compound, symmetry, case, experiment, functional, volume [Å³/atom]
BaMg₃GeN₄, "Cm, No. 8", -, -, r²SCAN, 13.7
Rb₂PtI₄Br₂, "I4/mmm, No. 139", -, -, r2SCAN+rVV10, 36.3
ScHf4Zr3N8, R-3m, -, -, r²SCAN, 11.7
tetragonal bismuth chloride oxide, "P4/nmm, No. 129", -, volume 18.52 Å³/atom (diffraction), r²SCAN, 19.2
CaLuAgS₃, "C2/m, No. 12", -, -, r²SCAN, 21.5
CsAuTe, Pmma, -, volume 39.55 Å³/atom (diffraction), PBEsol, 38.4
tantalum arsenide, "I4₁md, No. 109", -, -, AM05, 17.0
Sr₂V₀.₅Fe₀.₅O₄, "I4/mmm, No. 139", configurationally random alloy, -, r2SCAN+U, 13.5
TiMoSi₂C₄, "P3m1, No. 156", external pressure of 4 GPa, -, r²SCAN, 11.5
Nb₄CrCuB₄, "P4/m, No. 83", -, -, LDA, 11.0
Ge₃Si₃C₂, "Pmm2, No. 25", external pressure of 3 GPa, -, HSE06, 15.4
Al₂PSb, "P3m1, No. 156", +3% (0001) biaxial strain, -, r²SCAN, 25.9
KCuZrCl₆, "P3̄1c, No. 163", -, -, r2SCAN+rVV10, 27.1
Ag₂InSbO₆, "C2/c, No. 15", -, -, r2SCAN+rVV10, 12.8
Mo₄CuGeC₂, "P6̄m2, No. 187", -, -, HSE12s, 12.8
NbMnGaC, "P3̄m1, No. 164", -, -, r²SCAN, 13.0